Simulation summary

1. V₃Ti (Fm-3m): r2SCAN bulk modulus B 100 GPa
2. ZrOTe (P4/nmm): PET-OMAD-S (machine-learned potential) bulk modulus B 51 GPa
3. AlGa₂ScN₄ (P3m1): PET-OMat-S (machine-learned potential) bulk modulus B 158 GPa
4. CaSiN₂ (calcium silicon nitride) (P2₁/c): r2SCAN bulk modulus B 121 GPa
5. GdAg8CuHg14Ga8S32 (P1): r2SCAN bulk modulus B 61 GPa
6. MoW₂HfSi₄ (Pm): PBEsol bulk modulus B 214 GPa
7. mullite-type Mn₂BiO₅: RPBE, Reuss's bound, as under hydrostatic pressure bulk modulus B 101 GPa [experiment: bulk modulus 138 GPa (synchrotron powder XRD in diamond anvil cell)]
8. Hf5Fe4Ga (P4/mmm): LDA bulk modulus B 179 GPa
9. Sn₂Os₈Ti₃Hf₃ (Pm-3m): r2SCAN+rVV10 bulk modulus B 254 GPa
10. calcite calcium carbonate: BEEF-vdW bulk modulus B 70 GPa [experiment: bulk modulus 70.2 GPa (calcite, isotropic polycrystalline average)]
11. Re₂PdZn₂TeO₁₄ (P-31c): r2SCAN+rVV10 bulk modulus B 60 GPa
12. ZrY₅ (Cm): r2SCAN bulk modulus B 46 GPa
13. Rh₂Y₂Sb (Immm): r2SCAN bulk modulus B 118 GPa
14. NiCo₇ (Fm-3m): r2SCAN bulk modulus B 211 GPa
15. VNi₂₃Mg₁₂O₃₆ (Cm): r2SCAN+U bulk modulus B 196 GPa
16. K3BiO3 (I-43m): r2SCAN bulk modulus B 29 GPa
17. GaAgY₂ (Fm-3m): r2SCAN bulk modulus B 73 GPa
18. SnIr₄Sc₂Ge (P4/mmm), (1,1) superlattice: PBEsol bulk modulus B 211 GPa
19. Al₃Si₂P₃ (R3m): r2SCAN bulk modulus B 88 GPa
20. Tb₄Ba₃O₉ (P2₁): r2SCAN bulk modulus B 110 GPa
21. InNi₉Zr₂ (P4/mmm): r2SCAN bulk modulus B 183 GPa
22. W₃Ta₂Zr (P2/m): PBEsol bulk modulus B 230 GPa
23. GaPd (P2₁3): r2SCAN bulk modulus B 148 GPa
24. BeGe₂O₅ (Pnnm): r2SCAN bulk modulus B 174 GPa